Calculated properties

[r2SCAN+rVV10] Sc2GeSe4 (space group R-3m): mean atomic volume = 23.7 Å^3/atom
[PET-OMAD-S (machine-learned potential)] CaF2 (space group Pnma): mean atomic volume = 12.2 Å^3/atom [observed: CaF2 (Fm-3m): volume = 13.59 Å³/atom (298 K, diffraction)]
[r2SCAN] Mg2RhAu (space group Fm-3m): mean atomic volume = 15.8 Å^3/atom
[r2SCAN] PdSiTe (space group Pca2_1): mean atomic volume = 20.2 Å^3/atom
[r2SCAN] Mg0.5Y0.5S (space group Fm-3m), random substitutional alloy: mean atomic volume = 19.6 Å^3/atom
[r2SCAN] TiFeCo2 (space group P4/mmm): mean atomic volume = 12.4 Å^3/atom
[r2SCAN] BaAg2SiF8 (space group P2/m): mean atomic volume = 14.8 Å^3/atom
[r2SCAN+rVV10] MoNi3As3 (space group C2/m): mean atomic volume = 13.9 Å^3/atom
[r2SCAN] Fe2SiO4 (space group Fddd): mean atomic volume = 10.8 Å^3/atom [observed: Fe2SiO4 (Pnma): volume = 10.94 Å³/atom (153 K, diffraction)]
[r2SCAN] Cu2V2O7 (space group C2/c): mean atomic volume = 12.1 Å^3/atom [observed: volume = 13.30 Å³/atom (diffraction)]
[r2SCAN+rVV10] Cd2ZnTe3 (space group Imm2): mean atomic volume = 32.3 Å^3/atom
[PBEsol] PbSi2Ge3 (space group F222): mean atomic volume = 24.3 Å^3/atom
[r2SCAN+rVV10] Sb2TeSe2 (space group P-3m1): mean atomic volume = 29.6 Å^3/atom [observed: Sb2TeSe2 (R3m): volume = 28.79 Å³/atom (diffraction)]
[MS-B86bl] MgScGe2 (space group P4/mmm): mean atomic volume = 18.5 Å^3/atom
[PBEsol] Ga5P3As2 (space group C2): mean atomic volume = 21.1 Å^3/atom
[r2SCAN] CaCuGa6 (space group P4/mmm): mean atomic volume = 18.3 Å^3/atom
[r2SCAN] CuAl0.875Ga0.125S2 (space group I-42d), random substitutional alloy: mean atomic volume = 18.4 Å^3/atom
[r2SCAN] CaLa2Ni6 (space group P6/mmm): mean atomic volume = 18.6 Å^3/atom
[r2SCAN+rVV10] Rb5GdO4 (space group Pmmn): mean atomic volume = 24.8 Å^3/atom
[r2SCAN+rVV10] Sr5OSe4 (space group I4): mean atomic volume = 27.9 Å^3/atom
[HSE06] Y2Ga4ScAlN8 (space group Amm2), -2% uniaxial strain along [001]: mean atomic volume = 13.0 Å^3/atom
[PBEsol] K2LiScBr6 (space group I4/m), -0.75% biaxial strain parallel to (001): mean atomic volume = 28.3 Å^3/atom
[r2SCAN] Sr6PaO8 (space group Fm-3m): mean atomic volume = 18.2 Å^3/atom
[LDA] AuAsTe (space group Cm): mean atomic volume = 23.1 Å^3/atom